First-principles data

Within r2SCAN meta-GGA, Ta2BCl2 in P-3m1 is found to have a theoretical energy band gap of 0.00 eV. LiCaPb in P-6m2 was studied in r2SCAN meta-GGA, where its theoretical energy band gap equals 0.00 eV. Within HSE06 hybrid DFT, BiSbO3 in R-3 is found to have a theoretical energy band gap of 3.24 eV. Experiment gives CdGa2S4 (I-4) a band gap of 3.44 eV (defect chalcopyrite, 298 K). defect chalcopyrite CdGa2S4 was studied in HSE06@PBE, where its theoretical energy band gap equals 3.27 eV. As measured, EuNbO4 (monoclinic fergusonite, C2/c) has a band gap of 4.73 eV (powder, UV-vis diffuse reflectance). Within r2SCAN meta-GGA, EuNbO4 in R-3m is found to have a theoretical energy band gap of 0.50 eV. When AlN (P63mc) is measured, the band gap is 6.2 eV (2H, direct). wurtzite AlN was studied in PBE0@PBE, where its theoretical energy band gap equals 6.18 eV. Experiment gives unstrained CuGaO2 (delafossite) an optical gap of 3.6 eV (direct absorption edge). CuGaO2 in Cmc2_1 (-1.5% biaxial strain in the (001) plane) was studied in rev-vdW-DF2, where its theoretical energy band gap equals 0.00 eV. Within HSE06 hybrid DFT, BaAlSiH in P3m1 (-0.8% biaxial strain in the (0001) plane) is found to have a theoretical energy band gap of 1.20 eV. CaSn2S3 in P-3m1 was studied in HSE06 hybrid DFT, where its theoretical energy band gap equals 0.89 eV. KGa2AlF6 in Fm-3m was studied in HSE06 hybrid DFT, where its theoretical energy band gap equals 5.43 eV. Within B3LYP, WMoO6 in P2_1/m is found to have a theoretical energy band gap of 1.62 eV. Within DFT (PBEsol), antifluorite Li2Te in Fm-3m (-1.2% uniaxial strain along [111]) is found to have a theoretical energy band gap of 2.25 eV. Within HSE06 hybrid DFT, Zn5SbTe3Br in P1 is found to have a theoretical energy band gap of 2.04 eV. Within r2SCAN meta-GGA, CaLu2Ag2S5 in R3m is found to have a theoretical energy band gap of 1.82 eV. Within HSE06 hybrid DFT, KSiO2(OH) in P2_1 is found to have a theoretical energy band gap of 6.59 eV. Within HSE06 hybrid DFT, CsLi2YF6 in Fm-3m is found to have a theoretical energy band gap of 5.31 eV. PbGeS2 in R-3m was studied in r2SCAN meta-GGA, where its theoretical energy band gap equals 0.28 eV. MgHgS2 in P-4m2 (-2% biaxial strain in the (001) plane) was studied in HSE06@PBE, where its theoretical energy band gap equals 2.13 eV. Within HSE06@PBE, In2GaAlO6 in P-6m2 is found to have a theoretical energy band gap of 3.50 eV. LiLuTl2 in P4/mmm was studied in r2SCAN meta-GGA, where its theoretical energy band gap equals 0.00 eV. Within HSE06 hybrid DFT, HfTiN2 in R3m (on the lattice of HfZrN2) is found to have a theoretical energy band gap of 0.00 eV. SrGaI5 in I-4 was studied in HSE06 hybrid DFT, where its theoretical energy band gap equals 3.18 eV. In the lab, BN (P-6m2) shows an optical gap of 6.04 eV (deep-UV cryogenic micro-photoluminescence of the exciton). BN in P-6m2 was studied in GW (G₀W₀@PBE), where its theoretical energy band gap equals 5.96 eV. Nb2CO in P-6m2 (+1.5% shear strain between [11-20] and [1-100]) was studied in DFT (PBE), where its theoretical energy band gap equals 0.00 eV.